Ba4Hf3O10 (space group I4/mmm), (100) surface, ending in Ba4Hf3O10 over Ba4Hf3O10 / r²SCAN / energy of occupied surface states above the valence band maximum 0.79 eV / offset of the empty surface band minimum below the bulk CBM 0.50 eV / isotropic surface stress f (tensile positive) 1.7 N/m
SmNbO4 (space group C2/c), (010) surface / r²SCAN+rVV10 (remark: 4f levels left out) / surface χ (semilocal DFT) 3.36 eV / surface ionisation potential from a semi-local functional 7.49 eV
tetragonal Cu2 Ta1 Zn1 (space group P4mm) / r²SCAN / position of the reflectivity dip 480 nm / reflectance at the dip 39 %
RhPtZn4 (space group C2/m) / r²SCAN / width of the hyperbolic frequency range 0.00 eV / average interband ε₂ between 800 and 2500 nm 19
rhombohedral C1 K1 O3 (space group R-3c) / r²SCAN / volume 17.5 Å^3/atom [experiment: C1 K1 O3 (P21/c): volume 14.96 Å³/atom (diffraction)]
tetragonal N4 Na1 Rb1 (space group I4_1/amd) / r²SCAN / Na quadrupolar coupling magnitude 3.80 MHz / highest pure quadrupole resonance frequency of sodium 1.90 MHz / zz component of the N electric-field-gradient tensor in its principal axis system -4.98 ×10²¹ V/m² / nitrogen electric field gradient (EFG) asymmetry parameter 0.18 / N quadrupolar coupling magnitude 2.46 MHz / highest pure quadrupole resonance frequency of nitrogen 1.95 MHz
tetragonal Ag1 Br2 Cl1 Cs1 (space group I4/mmm) / WC (remark: doubtful: it includes the strain energy of another functional's geometry) / formation enthalpy -1.09 eV atom⁻¹
monoclinic Co2 Ga4 Ir1 Pd1 (space group C2/m), C2/m order / HSEsol / net magnetic moment μ 0.36 μB/atom
SrIn2SnO6 (space group R3), 119Sn Mössbauer spectrum / r²SCAN / Sn Mössbauer isomer shift with respect to CaSnO3 or SnO2 0.23 mm/s / electric quadrupole splitting at the tin nucleus -0.14 mm/s / zz component of the Sn electric-field-gradient tensor in its principal axis system 1.74 ×10²¹ V/m² / tin electric field gradient (EFG) asymmetry parameter 0.00
TlCu2O2 (space group Imma) / r²SCAN (remark: without LO-TO splitting) / highest Γ-point phonon frequency 620 cm-1
Cu2CdSiTeS3 (space group Cm) / r²SCAN / calculated band gap Eg 1.02 eV
tetragonal Ni1 Pt5 Sb1 (space group P4/mmm) / r²SCAN / distance between the nearest platinum and antimony atoms 2.70 Å / distance between the nearest nickel and platinum atoms 2.74 Å